DFT results

compound; space group; case; theory; remark; result; measured
CuCeSrSeS₂; Cmcm; -; r2SCAN; -; volume 24.8 Å³/atom; -
Al₂Na₇Sb₅; P2₁/m; -; r2SCAN+rVV10; -; electron band mass 0.32 m_e; -
Al₅CoFe₄; P4/m; -; r2SCAN; -; bulk elastic modulus 145 GPa; -
Zn₆PtCa₂; P-3m1; -; r2SCAN; -; "mean atoms-in-molecules (AIM) charge on Ca 1.37 e; mean atoms-in-molecules (AIM) charge on Pt -1.52 e; mean atoms-in-molecules (AIM) charge on Zn -0.20 e"; -
KCN; Cc; -; GW (G0W0 from r2SCAN); -; computed Eg 9.53 eV; -
SnPd₂La₂P; P-6m2; 119Sn Mössbauer effect; r2SCAN; -; Sn isomer shift δ (vs. CaSnO₃ or SnO₂) 1.76 mm/s; -
La₅O₂NS₄; P2₁/m; element: S; the Bethe-Salpeter equation for an X-ray absorption spectrum (on r2SCAN's bands); at one of S's 4 sites; S K-edge XANES first-peak cross section (BSE) 0.21 Mb; -
GdLa₁₅O₂₄; C2; -; r2SCAN and HSE06; -; elastic modulus c46 -0.2 GPa; -
Ti2NiPtSn2; Pm; -; r2SCAN shifted to the HSE06 gap; -; "computed onset energy in excess of the band gap Eg 0.69 eV; direct optical absorption onset E_onset at 10 μm⁻¹ 1.60 eV; direct absorption coefficient at 589 nm 67 per μm; ideal PCE at 0.5 μm absorber thickness (direct transitions only) 12.3 %"; -
NbNaTe₂; P-6m2; elements: metals; r2SCAN+rVV10; -; formation energy E_f of the most favorable swap defect between two different elements 4.24 eV; -
CaRhF6; R-3; -; r2SCAN; -; "vibrational Helmholtz energy A_vib at 50 K 51 meV per atom; vibrational Helmholtz energy A_vib at 100 K 48 meV per atom; vibrational Helmholtz energy A_vib at 200 K 34 meV per atom; vibrational Helmholtz energy A_vib at 298 K 11 meV per atom; vibrational Helmholtz energy A_vib at 600 K -98 meV per atom; vibrational Helmholtz energy A_vib at 1000 K -300 meV per atom"; -
MoN; P63/mmc; -; PBEsol; -; volume 9.8 Å³/atom; MoN (P63mc): volume = 10.01 Å³/atom (diffraction)